Measurements on LiAlO2 (P41212) find a quadrupole coupling of 3.33 MHz (for Al, for ²⁷Al, by nuclear magnetic resonance, on a single crystal). With DFT-r2SCAN, we obtain for lithium aluminate (#92) a quadrupole coupling size (Al) of 3.07 MHz, a highest NQR line (Al) of 0.856 MHz, a field gradient Vzz (O) of 2.71 ×10²¹ V/m², a field gradient's asymmetry (O) of 0.68, a quadrupole coupling size (O) of 1.68 MHz and a highest NQR line (O) of 0.468 MHz.
With r²SCAN+rVV10, we obtain for amorphous Ti38Nb36Ge26 oxide (remark: a learned potential made the glass) a density of 4.092 g/cm³, a Young's modulus of 75.507 GPa, a mean coordination of the cations of 5.158, a mean bond length of 1.894 Å and a formation energy of -2.709 eV/atom.
With DFT-r2SCAN, we obtain for a PtIn2/Si (100) Schottky contact an interface energy of 0.62 J/m².
With DFT-r2SCAN, we obtain for a ZnH2Se2O8(011) slab (#14) (O (out of H2O) termination above O, Se, 2 H (out of H2O) and 2 O) a surface energy of 0.21 J/m².